Task: estimate the r2SCAN+rVV10 result for Ba$_2$TaAs$_3$ (space group Cmcm, #63) (at 600 K).
Answer: cubic forces at classical thermal displacements percent of harmonic 25, four phonon percent of heat carrying phonons scattering 10 and tunnelling percent of conductivity 10

Q: What does r2SCAN give for V$_{O}^{0}$ in Ba$_4$La$_2$Cu$_6$O$_{13}$ (space group Fmmm, #69) (site 4a at 0 0 0, O-rich)?
A: The unrelaxed formation energy is 1.53 eV and the change of net moment is 0.0 μB.

Task: estimate the r2SCAN+rVV10 result for Ba$_3$BAsS$_7$(102) surface (space group Pnma, #62) (outermost layer 2 S, subsurface Ba$_2$S$_2$, from the bulk band edges).
Answer: surface ionization energy 5.06 eV

Task: estimate the r2SCAN result for K5PtAgO2 (space group P4/mmm).
Answer: formation energy -0.76 eV per atom

Task: estimate the r2SCAN result for YScMn2Ge2C (space group Cm).
Answer: states at the Fermi level 0.40 per eV per atom

Q: What does SCAN+rVV10 give for Be (space group P6$_3$/mmc, #194)?
A: The volume is 7.9 Å³ per atom.
Experiment gives it a volume of 8.11 Å³/atom (diffraction).

Q: What does r2SCAN give for V$_6$CrSi (space group Pm$\bar{3}$, #200)?
A: The magnetic moment is 0.02 μB per atom.

Q: What does r2SCAN give for MgCN2 (space group R-3m)?
A: The mean linear thermal expansion (100 K) is 3.6 ppm/K, the mean linear thermal expansion (200 K) is 9.1 ppm/K, the mean linear thermal expansion (300 K) is 11.2 ppm/K, the mean linear thermal expansion (400 K) is 12.1 ppm/K, the mean linear thermal expansion (500 K) is 12.6 ppm/K and the mean linear thermal expansion (700 K) is 13.2 ppm/K.